Computed values

rock-salt LiH | PBE (remark: doubtful) | mean linear thermal expansion coefficient at 300 K 29.94 10⁻⁶/K | mean Grüneisen parameter at 300 K 1.167 | heat capacity at constant pressure at 300 K 28.08 J/(mol K) | entropy at 298.15 K 18.898 J/(mol K); vs experiment: linear thermal expansion coefficient = 35.22 10⁻⁶/K (298 K), heat capacity = 27.9 J/(mol K) (298.15 K), standard entropy = 20 J/(mol K) (298.15 K, evaluated compilation)
fcc Rh | PET-OMAD-S (machine-learned potential) | mean linear thermal expansion coefficient at 300 K 8.406 10⁻⁶/K | mean Grüneisen parameter at 300 K 2.405 | heat capacity at constant pressure at 300 K 23.82 J/(mol K) | entropy at 298.15 K 29.73 J/(mol K); vs experiment: linear thermal expansion coefficient = 8.3 10⁻⁶/K (mean coefficient), Grüneisen parameter = 2.3 (close-packed), heat capacity = 5.98 cal/(mol K) (fcc, 298 K), standard entropy = 7.53 cal/(mol K) (fcc)
Mg₃As₂ (magnesium arsenide) [C2/m] | PBEsol | mean linear thermal expansion coefficient at 300 K 16.45 10⁻⁶/K | mean Grüneisen parameter at 300 K 1.522 | heat capacity at constant pressure at 300 K 118.40 J/(mol K) | entropy at 298.15 K 159.20 J/(mol K)
NaInS₂ (sodium indium sulfide) [C2/m] | PET-OMAD-S (machine-learned potential) | mean linear thermal expansion coefficient at 300 K 21.85 10⁻⁶/K | mean Grüneisen parameter at 300 K 1.639 | heat capacity at constant pressure at 300 K 96.56 J/(mol K) | entropy at 298.15 K 131.12 J/(mol K)
CdO (cadmium oxide) [Fm3̄m], P = 4 GPa | PBEsol | mean linear thermal expansion coefficient at 300 K 10.42 10⁻⁶/K | mean Grüneisen parameter at 300 K 1.794 | heat capacity at constant pressure at 300 K 44.96 J/(mol K) | entropy at 298.15 K 55.16 J/(mol K); vs experiment: CdO (Fm-3m) at ambient pressure: linear thermal expansion coefficient = 13.2 10⁻⁶/K (293 K), heat capacity = 43.43 J/(mol K), standard entropy = 54.85 J/(mol K) (298 K)
ordered Rb₀.₅K₀.₅F [P4/mmm] | PBE | mean linear thermal expansion coefficient at 300 K 38.43 10⁻⁶/K | mean Grüneisen parameter at 300 K 1.710 | heat capacity at constant pressure at 300 K 50.84 J/(mol K) | entropy at 298.15 K 77.70 J/(mol K)
altaite (PbTe) | PET-OMAD-S (machine-learned potential) | mean linear thermal expansion coefficient at 300 K 25.31 10⁻⁶/K | mean Grüneisen parameter at 300 K 2.518 | heat capacity at constant pressure at 300 K 52.22 J/(mol K) | entropy at 298.15 K 110.98 J/(mol K); vs experiment: linear thermal expansion coefficient = 19.8 10⁻⁶/K (cubic, 300 K), Grüneisen parameter = 2 (approximate value), heat capacity = 50.5 J/(mol K) (298 K), standard entropy = 110 J/(mol K) (298 K)
RuOs₃Si₄ (ruthenium osmium silicide) [Im3̄m] | PET-OMAD-S (machine-learned potential) | mean linear thermal expansion coefficient at 300 K 8.559 10⁻⁶/K | mean Grüneisen parameter at 300 K 2.409 | heat capacity at constant pressure at 300 K 181.28 J/(mol K) | entropy at 298.15 K 211.44 J/(mol K)
rock-salt CsF [Fm3̄m] | PBE | mean linear thermal expansion coefficient at 300 K 44.15 10⁻⁶/K | mean Grüneisen parameter at 300 K 1.942 | heat capacity at constant pressure at 300 K 52.62 J/(mol K) | entropy at 298.15 K 97.10 J/(mol K); vs experiment: linear thermal expansion coefficient = 32 10⁻⁶/K (295 K), Grüneisen parameter = 1.49 (NaCl structure, 298 K, thermal expansion data), heat capacity = 12.21 cal/(mol K) (298 K), standard entropy = 92.8 J/(mol K) (298.15 K, evaluated compilation)
AgIr₃ intermetallic [Pm3̄m] | PBEsol | mean linear thermal expansion coefficient at 300 K 9.381 10⁻⁶/K | mean Grüneisen parameter at 300 K 2.966 | heat capacity at constant pressure at 300 K 102.92 J/(mol K) | entropy at 298.15 K 159.68 J/(mol K)
half-Heusler ScNiBi | PET-OMAD-S (machine-learned potential) | mean linear thermal expansion coefficient at 300 K 11.27 10⁻⁶/K | mean Grüneisen parameter at 300 K 1.583 | heat capacity at constant pressure at 300 K 71.88 J/(mol K) | entropy at 298.15 K 101.88 J/(mol K)
Na₂LiY₃S₆ (sodium lithium yttrium sulfide) [C2/m] | PET-OMAD-S (machine-learned potential) | mean linear thermal expansion coefficient at 300 K 14.57 10⁻⁶/K | mean Grüneisen parameter at 300 K 1.105 | heat capacity at constant pressure at 300 K 282.6 J/(mol K) | entropy at 298.15 K 369.1 J/(mol K)
BSb [F4̄3m] | PBEsol | mean linear thermal expansion coefficient at 300 K 4.494 10⁻⁶/K | mean Grüneisen parameter at 300 K 0.832 | heat capacity at constant pressure at 300 K 37.36 J/(mol K) | entropy at 298.15 K 41.32 J/(mol K)
ordered Cs₀.₅Rb₀.₅H [P4/mmm] | LDA (remark: doubtful) | mean linear thermal expansion coefficient at 300 K 28.73 10⁻⁶/K | mean Grüneisen parameter at 300 K 0.929 | heat capacity at constant pressure at 300 K 39.82 J/(mol K) | entropy at 298.15 K 67.06 J/(mol K)
B1 ScS | PBEsol | mean linear thermal expansion coefficient at 300 K 12.44 10⁻⁶/K | mean Grüneisen parameter at 300 K 1.879 | heat capacity at constant pressure at 300 K 46.32 J/(mol K) | entropy at 298.15 K 52.80 J/(mol K)
bcc Mo | PBEsol | mean linear thermal expansion coefficient at 300 K 4.982 10⁻⁶/K | mean Grüneisen parameter at 300 K 1.644 | heat capacity at constant pressure at 300 K 23.79 J/(mol K) | entropy at 298.15 K 28.79 J/(mol K); vs experiment: linear thermal expansion coefficient = 5.2 10⁻⁶/K (293 to 473 K), Grüneisen parameter = 1.58, heat capacity = 24.1 J/(mol K) (bcc, 293 K), standard entropy = 6.83 cal/(mol K) (298 K, low-temperature calorimetry)
B2 LuAu [Pm3̄m] | PET-OMAD-S (machine-learned potential) | mean linear thermal expansion coefficient at 300 K 14.98 10⁻⁶/K | mean Grüneisen parameter at 300 K 2.240 | heat capacity at constant pressure at 300 K 50.88 J/(mol K) | entropy at 298.15 K 109.20 J/(mol K)
Al [Fm-3m] | PBEsol | mean linear thermal expansion coefficient at 300 K 19.64 10⁻⁶/K | mean Grüneisen parameter at 300 K 2.054 | heat capacity at constant pressure at 300 K 23.86 J/(mol K) | entropy at 298.15 K 26.89 J/(mol K); vs experiment: linear thermal expansion coefficient = 23.6 10⁻⁶/K (wrought), Grüneisen parameter = 2.17 (293 K, from expansion), heat capacity = 24.35 J/(mol K) (298.15 K), standard entropy = 28.3 J/(mol K) (298.15 K)
rock-salt RbBr [Fm-3m], at 4.5 GPa | PET-OMAD-S (machine-learned potential) | mean linear thermal expansion coefficient at 300 K 13.16 10⁻⁶/K | mean Grüneisen parameter at 300 K 1.119 | heat capacity at constant pressure at 300 K 49.56 J/(mol K) | entropy at 298.15 K 95.00 J/(mol K); vs experiment: RbBr (Fm-3m) at ambient pressure: Grüneisen parameter = 1.47 (300 K), heat capacity = 52.84 J/(mol K) (298 K); RbBr (cubic, Fm-3m) at ambient pressure: standard entropy = 108 J/(mol K) (298 K); RbBr (rock-salt, Fm-3m) at ambient pressure: linear thermal expansion coefficient = 36.98 10⁻⁶/K (single crystal, 270 K, interferometry)
hexagonal Na3Sb [P63/mmc] | PET-OMAD-S (machine-learned potential) | mean linear thermal expansion coefficient at 300 K 27.54 10⁻⁶/K | thermal expansion coefficient across the c axis at 300 K 35.38 10⁻⁶/K | thermal expansion coefficient along the c axis at 300 K 11.86 10⁻⁶/K | mean Grüneisen parameter at 300 K 1.160 | heat capacity at constant pressure at 300 K 99.48 J/(mol K) | entropy at 298.15 K 169.88 J/(mol K); vs experiment: standard entropy = 176.2 J/(mol K) (298 K)
MgO (magnesium oxide) [Fm3̄m] | PBEsol | mean linear thermal expansion coefficient at 300 K 10.73 10⁻⁶/K | mean Grüneisen parameter at 300 K 1.569 | heat capacity at constant pressure at 300 K 37.70 J/(mol K) | entropy at 298.15 K 27.48 J/(mol K); vs experiment: linear thermal expansion coefficient = 13.5 10⁻⁶/K (mean value), Grüneisen parameter = 1.6, heat capacity = 37.8 J/(mol K) (periclase, 298 K), standard entropy = 27 J/(mol K) (298.15 K, evaluated compilation)
diamond (C) | PBE | mean linear thermal expansion coefficient at 300 K 1.099 10⁻⁶/K | mean Grüneisen parameter at 300 K 0.768 | heat capacity at constant pressure at 300 K 6.383 J/(mol K) | entropy at 298.15 K 2.423 J/(mol K); vs experiment: linear thermal expansion coefficient = 1 10⁻⁶/K (diamond, 298 K), Grüneisen parameter = 1.1 (diamond, 298 K, from expansion), heat capacity = 6.25 J/(mol K) (diamond, 273 to 373 K), standard entropy = 2.4 J/(mol K) (diamond, 298 K)
beta′-MgAg | PBEsol | mean linear thermal expansion coefficient at 300 K 20.64 10⁻⁶/K | mean Grüneisen parameter at 300 K 2.019 | heat capacity at constant pressure at 300 K 49.44 J/(mol K) | entropy at 298.15 K 75.76 J/(mol K); vs experiment: linear thermal expansion coefficient = 21 10⁻⁶/K (293 K), heat capacity = 48.8 J/(mol K) (290 to 373 K)
ScAu intermetallic [Pm3̄m] | PBEsol | mean linear thermal expansion coefficient at 300 K 13.99 10⁻⁶/K | mean Grüneisen parameter at 300 K 2.280 | heat capacity at constant pressure at 300 K 50.58 J/(mol K) | entropy at 298.15 K 93.78 J/(mol K)